r²SCAN predicts that ScNb2O6 (P4_2/mnm) has a ρ of 5.07 g/cc, a formation energy with respect to competing phases of 49 meV/atom, an E_coh of 6.87 eV per atom and a Fermi-level density of states of 0.20 per eV per atom.
a hybrid's calculation of manganese's light (HSE06 ΔSCF on r²SCAN+U's structure, scaled to measurement) gives ZnSCl2 (C2) a Mn²⁺ emission energy of 2.33 eV.
PBEsol gives ordered FrPdBr1.5Cl1.5 (R-3m) a cell volume per atom of 26.5 A^3/atom.
r²SCAN+U gives Sr4CoTaO8 (Cmmm) a ΔE_hull of 0.0 meV/atom, a ρ of 6.34 g/cc and a formation enthalpy with spin-orbit coupling of -2.949 eV per atom.
PBEsol gives ordered K0.75Rb0.25Cl (Cmmm) a lowest zone-center optical phonon frequency (negative if imaginary) of 51.92 cm-1, a ⟨ε∞⟩ of 2.386 and a long-wavelength refractive index n∞ averaged over polarisation directions of 1.545.
r²SCAN+rVV10 predicts that the 121Sb Mössbauer spectrum of Y6Bi3Sb2Te (C2/m) has a chemical isomer shift of antimony with respect to InSb of 1.59 mm/s, a Mössbauer quadrupole coupling of antimony of 0.43 mm/s, a Vzz at the Sb nucleus of -0.99 ×10²¹ V/m² and a ηQ(Sb) of 0.70.
r²SCAN gives Sr3Ga2Sn3 (Cmcm) a small-sphere absorption in water over the 400–700 nm range of 12 μm²/μm³ and a small-sphere absorption in water over the 700–1350 nm range of 5.5 μm²/μm³.
r²SCAN+U+rVV10 predicts that K2VCl4 (I4/mmm) has a cell volume per atom of 26.5 A^3/atom.